compound	symmetry	case	method	remark	room-temperature resistivity [uOhm cm]	measured
TiAuAl	P-62m	on the lattice of TiIrAl	GGA-PBEsol	-	120.3	-
MgCo6P4	P-6m2	-	GGA-PBEsol	-	50.9	-
hexagonal intermetallic ZnZr6Sn	P-6m2	-	r²SCAN	doubtful	76.4	-
tetragonal MnCuAs	P4/nmm	-	GGA-PBEsol	-	32.0	MnCuAs (P4/nmm): resistivity = 160 μΩ cm (film, in the basal plane, 300 K, dc transport)
trigonal tantalum cobalt phosphide TaCo2P2	P-3m1	-	GGA-PBEsol	-	20.3	-
orthorhombic intermetallic W2TaMo3	Cmm2	-	GGA-PBEsol	-	5.8	-